Simulation summary

1. kesterite Cu2ZnGeS4, conduction electrons: HSE06 + spin-orbit coupling Seebeck coefficient (1e+18 cm⁻³ doping, 300 K) -310 uV/K, Seebeck coefficient (1e+19 cm⁻³ doping, 300 K) -145 uV/K, Seebeck coefficient (1e+20 cm⁻³ doping, 300 K) -85 uV/K, Seebeck coefficient (1e+21 cm⁻³ doping, 300 K) -29 uV/K
2. TiNb12Al3 (Pmmm): r2SCAN (remark: metallic, and in good metals electrons carry most of the heat) bulk/shear modulus ratio 3.18, compressional wave velocity 5.66 km/s, transverse sound velocity 2.66 km/s, average sound velocity 3.00 km/s, Debye temperature T_D 344 K, minimum phonon thermal conductivity 0.91 W m-1 K-1
3. InGa3P2As2 (Amm2): SevenNet-0 (machine-learned potential) lowest zone-centre optic mode frequency (negative when imaginary) 62.65 cm⁻¹
4. HfTi2S6 (P-31m), at 300 K: r2SCAN+rVV10 median phonon group velocity (heat-carrying modes, κ_max direction) 2.8 km/s, median lifetime of heat-carrying phonons along the direction of highest thermal conductivity 24 ps
5. cubic antiperovskite Ca3BiN: HSE06 calculated minimum direct band gap 1.05 eV, bandgap calculated with spin–orbit coupling (SOC) 0.63 eV, calculated smallest same-k valence-to-conduction gap with SOC 0.63 eV
6. K2InScS4 (P-3m1): vdW-DF-cx mean atomic volume 23 Å³/atom
7. W3Si5C8 (Cm), Al_{Si} defect (site 5 of 5), site fraction 1/10: WC DOS near E_F (about ±0.4 eV) 0.208 states/eV per atom
8. rock-salt InAs (Fm-3m), ε_biax = -1% in the (001) plane: PET-OMat-S (machine-learned potential) lowest zone-centre optic mode frequency (negative when imaginary) 78.36 cm⁻¹
9. CsPbF3 (R3c): r2SCAN maximum e_33 over all directions 0.90 C m⁻², magnitude of d_h 9.3 pC/N, largest longitudinal piezoelectric voltage constant 331 mV m/N, maximum piezoelectric coupling k² for the thickness mode 12.8 %, highest thickness-shear piezoelectric coupling K² 29.6 %, maximum effective transverse piezoelectric coefficient e_31,f 1.07 C m⁻²
10. NiAlGe (F-43m), uniaxially strained by +0.8% along [110]: r2SCAN lowest zone-centre optic mode frequency (negative when imaginary) 207.6 cm⁻¹
11. Hf2N2O (I4/mmm): OFR2 mean atomic volume 17 Å³/atom
12. Ba2AlS4 (P-1): r2SCAN+rVV10 m_e* along a 0.33 m₀, effective electron mass along a direction 6° from [010] 7.0 m₀, conduction-band effective mass at 6° from the normal to the (001) plane 12 m₀
13. CaMnAl9 (P63/mmc): r2SCAN enthalpy of formation -0.1 eV per atom
14. La2Pd3CuSi4 (P-4m2): r2SCAN electric field gradient (EFG) V_zz at lanthanum nuclei 4.46 ×10²¹ V/m², EFG asymmetry parameter η at the La site 0.40, magnitude of the La quadrupole coupling constant 22.2 MHz, highest ν_NQR(La) 4.69 MHz, electric field gradient (EFG) V_zz at copper nuclei -0.83 ×10²¹ V/m², EFG asymmetry parameter η at the Cu site 0.00
15. Ag6MnGeS8 (F-43m): r2SCAN elastic modulus c11 73.9 GPa, elastic modulus c12 55.0 GPa, elastic modulus c44 15.9 GPa
16. hexagonal TaB2(0001) grown on cubic Cu3VSe4(110): r2SCAN+rVV10 shortest interfacial contact distance 2.50 Å, interface dipole -0.75 eV
17. ScBi (P63/mmc): r2SCAN+rVV10 modulus of rigidity (G) 39.4 GPa, E-modulus 98.4 GPa, Poisson's ratio ν 0.25, density 7.73 g cm⁻³, bulk modulus of elasticity 64.9 GPa, elastic anisotropy (universal index) 0.58
18. Ca2CoRh2 (Immm): r2SCAN + spin-orbit coupling magneto-crystalline anisotropy energy density K_MCA 0.52 MJ/m³, E_MCA 0.32 meV per magnetic atom
19. LiBaBO3 (P21/c): HSE06 calculated minimum direct band gap 6.15 eV, bandgap calculated with spin–orbit coupling (SOC) 6.15 eV
20. Np (Im-3m): r2SCAN mean atomic volume 17 Å³/atom [experiment: Np (Pnma): volume 19.22 Å³/atom (diffraction)]
21. MoPt6Pd (P4/mmm): MS-PBEl DOS near E_F (about ±0.4 eV) 0.944 states/eV per atom
22. K5V3Cl12 (P-62m): r2SCAN mean V spin magnetic moment including the spin polarization it induces 2.66 Bohr magnetons
23. LaGaOS2 (Pca21): r2SCAN (remark: signs depend on the cell's orientation) NLO coefficient d33 -7.67 pm/V, NLO coefficient d32 4.81 pm/V, NLO coefficient d31 1.67 pm/V
24. takedaite (Ca3(BO3)2): r2SCAN frequency of the most intense Raman mode 933 cm⁻¹, percentage contribution of the strongest mode to the total integrated Raman intensity 26, Raman scattering efficiency of the most intense mode 21 ×10⁻⁹ per cm per sr, differential Raman cross section per unit volume summed over all lines 78 ×10⁻⁹ per cm per sr, orientationally averaged clamped-ion permittivity 3.01
25. TiV2Pd8 (C2/m): r2SCAN Ti 3d partial density of states at the Fermi level per eV per Ti atom 0.91, V 3d partial density of states at the Fermi level per eV per V atom 1.68, Pd 4d partial density of states at the Fermi level per eV per Pd atom 0.34
26. Sr2Cu(OH)6 (P21/c): r2SCAN+rVV10 density 4.05 g cm⁻³, energy relative to competing phases -17 meV/atom, E_coh 4.30 eV per atom
27. MgAu10 (C2/m): r2SCAN electric field gradient (EFG) V_zz at magnesium nuclei 0.06 ×10²¹ V/m², magnitude of the Mg quadrupole coupling constant 0.265 MHz, highest ν_NQR(Mg) 0.079 MHz
28. CsUAuSe3(110) surface (Cmcm), 4.0-Å-thick slab: r2SCAN (remark: doubtful: it includes the strain energy of another functional's geometry) surface formation energy 0.5 J m-2
29. SrAu2F8 (I-4): r2SCAN avg. Bader charge (Sr) 1.78 e, avg. Bader charge (Au) 1.56 e, avg. Bader charge (F) -0.61 e
30. UBiSb (P4/nmm): r2SCAN+rVV10 maximum integrated spin magnetization within an atomic sphere 2.40 Bohr magnetons
31. AgInSnS4 (Imma): phonons at Γ and the response to a field (r2SCAN) static permittivity entered in the AMSET transport calculation 12.9, effective PO phonon energy ħω_PO 33 meV
32. HfNb2Pt (P42/mmc): LDA mean atomic volume 17 Å³/atom